Calculated properties

Formula, Space group, Case, lab value, Method, Remark, Result
La4Co2Rh, I-42d, -, -, r²SCAN, -, quadrupole coupling size (Co) 72.3 MHz; highest NQR line (Co) 15.4 MHz; field gradient Vzz (Rh) -10.4 ×10²¹ V/m²; field gradient's asymmetry (Rh) 0.00
Ac2C2N, "I4_1/amd, tetragonal", -, -, r²SCAN+rVV10, -, formation energy -0.66 eV/atom
thulium uranium oxide (Tm3U2O10), "C2/m, monoclinic", -, -, r²SCAN+U shifted to the HSE06 gap, 4f levels left out, onset of direct absorption at 10 per μm 1.76 eV; efficiency of an ideal solar cell 0.5 μm thick by direct absorption 22.0 %
scandium zirconium nickel antimonide (ScZrNi2Sb2), "I-42d, tetragonal", -, -, r²SCAN, -, formation energy -0.85 eV/atom
Cd2SnO4, Pbam, -, "a = 5.546, b = 9.888, c = 3.193 Å (diffraction, on the paper's own axes)", r²SCAN, -, lattice constant a 5.585 Å; lattice constant b 9.938 Å
rubidium zinc phosphide (RbZn4P3), "P4/mmm, tetragonal", -, -, r²SCAN, -, electron Frohlich coupling 0.963; electron polaron binding 26 meV; electron polaron mass 0.32 m_e; mean longitudinal polar phonon 28 meV
cesium hexafluoroaurate, "R-3, rhombohedral", "ε_biax = -3% in the (10-10) plane, all other strains zero", -, HSE, -, calculated band gap 4.48 eV
Fe5Pt6Ge, Immm, -, -, r²SCAN, "metallic, and in good metals electrons carry most of the heat", bulk over shear modulus 2.61; longitudinal sound speed 4.61 km/s; transverse sound speed 2.32 km/s; mean sound speed 2.61 km/s; Debye temperature 321 K; minimum lattice thermal conductivity 0.88 W/(m K)
vanadium iridium silicide (V6IrSi), "Pm-3, cubic", -, -, r²SCAN, -, magnetic moment 0.00 μB/atom
Sr2Nb2O7, Cmc21, -, "refractive index 2.06 (at 589 nm, least principal value), refractive index 2.17 (at 589 nm, greatest principal value)", r²SCAN shifted to the HSE06 gap, -, refractive index at 589 nm (along a) 2.11; refractive index at 589 nm (along b) 2.09; refractive index at 589 nm (along c) 2.14
BaAuSF, "Cmme, orthorhombic", "K_{Ba}, under the most favorable growth conditions for the defect", -, r²SCAN with HSE06 band edges, -, formation energy with Fermi level in mid gap -0.65 eV
thallium lead cerium iodide (Tl2PbCeI8), "P2/m, monoclinic", -, -, r²SCAN+rVV10, -, calculated least direct gap with spin-orbit coupling 0.32 eV
sodium ditungstate, "Cmc2_1, orthorhombic", -, -, r²SCAN+rVV10, -, bulk modulus 92 GPa
NbZn3 contact on diamond(100), -, -, -, r²SCAN with HSE06 band edges, this method failed its lab check, electron barrier 3.74 eV; hole barrier 1.55 eV
yellow-phase rubidium tin iodide, -, -, -, r²SCAN+rVV10 shifted to the HSE06 gap, -, calculated onset above band gap 0.13 eV; onset of direct absorption at 10 per μm 3.39 eV; direct absorption at 589 nm 0.00 per μm; efficiency of an ideal solar cell 0.5 μm thick by direct absorption 8.2 %
lanthanum rhodium silicide (LaRhSi2), "P2_1/m, monoclinic", -, -, r²SCAN, -, field gradient Vzz (La) 1.70 ×10²¹ V/m²; field gradient's asymmetry (La) 0.37; quadrupole coupling size (La) 8.46 MHz; highest NQR line (La) 1.79 MHz; field gradient Vzz (Rh) -5.52 ×10²¹ V/m²; field gradient's asymmetry (Rh) 0.61
yttrium niobium boride (YNbB4), "P6/mmm, hexagonal", -, -, r²SCAN, -, "electrons per atom (filled shells, Y 4d) 2.2; band centre from the Fermi level (filled shells, Y 4d) -3.23 eV; electrons per atom (filled shells, Nb 4d) 4.0; band centre from the Fermi level (filled shells, Nb 4d) -4.15 eV; electrons per atom (filled shells, B 2p) 2.4; band centre from the Fermi level (filled shells, B 2p) -4.80 eV"
MAX-phase V2GeC(10-10) surface, -, terminated by Ge (out of V2Ge) over 2 V (out of V2Ge) and 2 C, -, r²SCAN, -, work function 4.05 eV
LiH3O2, "C2/m, monoclinic", (001)-plane biaxial strain: +0.75%, -, rev-vdW-DF2, -, "energy relative to the unstrained cell 0.015 meV/atom; mean in-plane stress, positive in tension 0.418 GPa"
copper aluminum diselenide(11-20) surface, "R3m, rhombohedral", film thickness 5.9 Å, -, GGA-PBEsol, -, surface electron affinity 5.04 eV
yttrium platinum oxide (Y8Pt8O27), "C2, monoclinic", (101) surface plane, -, r²SCAN, -, surface energy 1.69 J/m2
Ti contact on Ge(110), -, -, -, r²SCAN, -, interface energy -1.49 J/m²
Ru-In compound RuIn3, "P4_2/mnm, tetragonal", -, -, HSE, -, calculated band gap 0.55 eV
protactinium plutonium oxide (PaPuO4), "I4_1/amd, tetragonal", -, -, r²SCAN, -, energy above hull 0.0 meV/atom; cohesive energy 7.36 eV/atom; density 11.09 g/cm³; formation energy with spin-orbit coupling -3.871 eV/atom
Ba-Sr-Au compound Ba3Sr2Au2, "C2/m, monoclinic", -, -, r²SCAN, -, "electrons per atom (filled shells, Ba 5p) 6.0; band centre from the Fermi level (filled shells, Ba 5p) -14.48 eV; electrons per atom (filled shells, Au 5d) 9.9; band centre from the Fermi level (filled shells, Au 5d) -4.67 eV"
barium aluminum germanide (BaAlGe), "P-6m2, hexagonal", -, -, r²SCAN, -, formation energy -0.57 eV/atom
Hf-Cu-Bi compound HfCuBi, "I4/mmm, tetragonal", -, -, r²SCAN+rVV10, -, resistivity times mean free path along worst axis 238 ×10⁻¹⁶ Ω m²
hafnium zirconium nickel silicide (HfZrNiSi2), "C2/m, monoclinic", -, -, r²SCAN, -, field gradient Vzz (Hf) -5.16 ×10²¹ V/m²; field gradient's asymmetry (Hf) 0.77; quadrupole coupling size (Hf) 420 MHz; highest NQR line (Hf) 84.4 MHz; field gradient Vzz (Zr) 3.78 ×10²¹ V/m²; field gradient's asymmetry (Zr) 0.59
lithium bismuth sulfide (Li7BiS2), "I4/mmm, tetragonal", -, -, r²SCAN+rVV10, -, magnetic moment 0.00 μB/atom
Zr(10-10)/Ag2BaSnSe4(010), -, -, -, r²SCAN+rVV10, -, shortest distance across 2.63 Å; interface dipole -0.64 eV
Ir2P(110)/cubic ZnS(110), -, -, -, r²SCAN+rVV10, -, shortest distance across 2.31 Å; interface dipole 0.05 eV
Rb4LiCe3S8, R-3m, -, -, r²SCAN+rVV10, -, site moments (Ce) 0.39 μB